At the PBEsol level, zircon-type YVO4 (remark: without LO-TO splitting) shows a maximum zone-center phonon frequency (no LO-TO splitting) of 899 cm^-1. When it is measured, the highest zone-centre phonon is 891 cm⁻¹ (powder, FT-Raman).
According to r2SCAN+rVV10, Ba5Ga2Se8 in Cmce (remark: without LO-TO splitting) has a maximum zone-center phonon frequency (no LO-TO splitting) of 293 cm^-1.
At the PET-OMAD-S (machine-learned potential) level, rock-salt CaS in Fm-3m (P = 4 GPa) (remark: without LO-TO splitting) shows a maximum zone-center phonon frequency (no LO-TO splitting) of 260 cm^-1. In experiments on CaS (Fm-3m) at ambient pressure, the highest zone-centre phonon is 232 cm⁻¹ (infrared spectroscopy).
According to PET-MAD-S 1.6 (machine-learned potential), TaWSi in P3m1 (remark: without LO-TO splitting) has a maximum zone-center phonon frequency (no LO-TO splitting) of 403 cm^-1.
At the PET-OMAD-S (machine-learned potential) level, MgAgAs-type LuNiSb (remark: without LO-TO splitting) shows a maximum zone-center phonon frequency (no LO-TO splitting) of 184 cm^-1.
At the PET-OMat-S (machine-learned potential) level, Ti2NbRu3 in P4/mmm (remark: without LO-TO splitting) shows a maximum zone-center phonon frequency (no LO-TO splitting) of 326 cm^-1.
According to PET-OMAD-S (machine-learned potential), ordered Sn0.125Si0.875 in R3m (remark: without LO-TO splitting) has a maximum zone-center phonon frequency (no LO-TO splitting) of 485 cm^-1.
According to PET-MAD-S 1.6 (machine-learned potential), TiHfCAs in P3m1 (remark: without LO-TO splitting) has a maximum zone-center phonon frequency (no LO-TO splitting) of 558 cm^-1.
According to PBE, AlN (remark: without LO-TO splitting) has a maximum zone-center phonon frequency (no LO-TO splitting) of 707 cm^-1. As measured, AlN (F-43m) has a highest zone-centre phonon of 646 cm⁻¹ (film, infrared spectroscopic ellipsometry).
At the PBEsol level, NaIn in Fd-3m (-1.2% biaxial strain in the (001) plane) (remark: without LO-TO splitting) shows a maximum zone-center phonon frequency (no LO-TO splitting) of 176 cm^-1.
According to r2SCAN, antiperovskite Ca3BiN in Pm-3m (remark: without LO-TO splitting) has a maximum zone-center phonon frequency (no LO-TO splitting) of 306 cm^-1.
According to PET-OMat-S (machine-learned potential), RuCuAl2 in P4/mmm (remark: without LO-TO splitting) has a maximum zone-center phonon frequency (no LO-TO splitting) of 413 cm^-1.
At the PBEsol level, a two-dimensional crystal of ZrS2 (remark: without LO-TO splitting) shows a maximum zone-center phonon frequency (no LO-TO splitting) of 342 cm^-1.
According to r2SCAN, AlB2-type MgB2 (remark: without LO-TO splitting) has a maximum zone-center phonon frequency (no LO-TO splitting) of 710 cm^-1.
According to r2SCAN+rVV10, Bi(IO3)3 in R-3 (remark: without LO-TO splitting) has a maximum zone-center phonon frequency (no LO-TO splitting) of 795 cm^-1.
At the r2SCAN level, Tl3ScF6 in R-3 (remark: without LO-TO splitting) shows a maximum zone-center phonon frequency (no LO-TO splitting) of 489 cm^-1.
At the r2SCAN+rVV10 level, ZnInPO4 in Pna2_1 (remark: without LO-TO splitting) shows a maximum zone-center phonon frequency (no LO-TO splitting) of 1099 cm^-1.
At the r2SCAN level, rock-salt ScS in Fm-3m (+2% (111) biaxial strain) (remark: without LO-TO splitting) shows a maximum zone-center phonon frequency (no LO-TO splitting) of 304 cm^-1.
According to r2SCAN, cristobalite-type BAsO4 in I-4 (remark: without LO-TO splitting) has a maximum zone-center phonon frequency (no LO-TO splitting) of 980 cm^-1.
According to PBEsol, BaMg2Sb2 in P-3m1 (-1.6% biaxial strain in the (0001) plane) (remark: without LO-TO splitting) has a maximum zone-center phonon frequency (no LO-TO splitting) of 239 cm^-1.
According to r2SCAN, NaLiTa2O4 in R3m (remark: without LO-TO splitting) has a maximum zone-center phonon frequency (no LO-TO splitting) of 686 cm^-1.
At the PBEsol level, ordered AlP0.75As0.25 in P-4m2 (constrained to the Ga4P3As lattice) (remark: without LO-TO splitting) shows a maximum zone-center phonon frequency (no LO-TO splitting) of 464 cm^-1.
According to r2SCAN, MoTeO6 in P-1 (remark: without LO-TO splitting) has a maximum zone-center phonon frequency (no LO-TO splitting) of 1031 cm^-1.
At the PET-OMAD-S (machine-learned potential) level, LuIn3 in Pm-3m (remark: without LO-TO splitting) shows a maximum zone-center phonon frequency (no LO-TO splitting) of 136 cm^-1.
According to r2SCAN+rVV10, Li3TlCl6 in C2/m (remark: without LO-TO splitting) has a maximum zone-center phonon frequency (no LO-TO splitting) of 332 cm^-1.
At the PBEsol level, InAl2As3 in I-4m2 (remark: without LO-TO splitting) shows a maximum zone-center phonon frequency (no LO-TO splitting) of 367 cm^-1.
According to PET-OMAD-S (machine-learned potential), ordered Mg0.5Cd0.5Se in R-3m (remark: without LO-TO splitting) has a maximum zone-center phonon frequency (no LO-TO splitting) of 243 cm^-1.
At the r2SCAN+rVV10 level, Mg3B2C4N4 in C2/m (remark: without LO-TO splitting) shows a maximum zone-center phonon frequency (no LO-TO splitting) of 1966 cm^-1.
At the PBEsol level, NbTaRuC in P-6m2 (remark: without LO-TO splitting) shows a maximum zone-center phonon frequency (no LO-TO splitting) of 657 cm^-1.
According to r2SCAN+rVV10, NaB3O5 in I-42d (remark: without LO-TO splitting) has a maximum zone-center phonon frequency (no LO-TO splitting) of 1493 cm^-1.
At the PET-OMAD-S (machine-learned potential) level, NaYS2 in R-3m (remark: without LO-TO splitting) shows a maximum zone-center phonon frequency (no LO-TO splitting) of 273 cm^-1. Measurements on it find a highest zone-centre phonon of 279 cm⁻¹ (powder, Raman).
According to PBEsol, 2H delafossite AgAlO2 (remark: without LO-TO splitting) has a maximum zone-center phonon frequency (no LO-TO splitting) of 782 cm^-1. Measurements on AgAlO2 (3-layer polytype, R-3m) find a highest zone-centre phonon of 711 cm⁻¹ (powder, Raman).